First-principles data

Q: What does rev-vdW-DF2 give for europium hexaboride (Pm-3m)?
A: The polycrystalline shear modulus G is 107 GPa, the Young's modulus (isotropic average) is 263 GPa, the isotropic Poisson's ratio is 0.222, the elastic stiffness coefficient c11 is 445 GPa, the elastic stiffness coefficient c12 is 14.1 GPa and the elastic stiffness coefficient c13 is 14.1 GPa.
In experiments on it, the C11 is 415 GPa (single crystal, 200 K, ultrasonic) and the C12 is 42 GPa (single crystal, 200 K, ultrasonic).

Q: What does LAK give for θ-copper dialuminide (I4/mcm)?
A: The polycrystalline shear modulus G is 43.1 GPa, the Young's modulus (isotropic average) is 114 GPa, the isotropic Poisson's ratio is 0.328, the elastic stiffness coefficient c11 is 192 GPa, the elastic stiffness coefficient c12 is 73.9 GPa and the elastic stiffness coefficient c13 is 62.8 GPa.
Measurements on CuAl2 (I4/mcm) find a shear modulus of 41.4 GPa (4.2 K, ultrasonic pulse-echo), a Young's modulus of 109.9 GPa (theta phase, 4.2 K, pulse-echo-overlap ultrasound) and a Poisson's ratio of 0.34 (4.2 K, ultrasonic pulse-echo).